Calculated properties

RbZn4P3 (space group P4/mmm) by DFT (r2SCAN) (remark: without LO-TO splitting) => highest optical phonon frequency at Γ 320 cm-1
PtCr2O8 (space group C2/m) by r2SCAN+rVV10 (remark: without LO-TO splitting) => highest optical phonon frequency at Γ 1079 cm-1
Sc3Pd2Cu (space group P4/mmm) by SG4 (remark: without LO-TO splitting) => highest optical phonon frequency at Γ 262 cm-1
Sc3Pt2In (space group P4/mmm) by MACE-MPA-0 (machine-learned potential) (remark: without LO-TO splitting) => highest optical phonon frequency at Γ 235 cm-1
ZnS (space group P63mc) by DFT (r2SCAN) (remark: without LO-TO splitting) => highest optical phonon frequency at Γ 342 cm-1 [observed: ZnS (F-43m): highest zone-centre phonon 277 cm⁻¹ (Raman scattering at room temperature)]
Fe3CoPdNi (space group P4mm) by EAM (force field) (remark: doubtful: it relaxed to a cell whose proportions differ from the given one's by over 8%; without LO-TO splitting) => highest optical phonon frequency at Γ 274 cm-1
KIn2F7 (space group Cmmm) by DFT (r2SCAN) (remark: without LO-TO splitting) => highest optical phonon frequency at Γ 546 cm-1
ordered Ge0.5Si0.5C (space group R3m), at 10 GPa by DFT (PBEsol) (remark: without LO-TO splitting) => highest optical phonon frequency at Γ 974 cm-1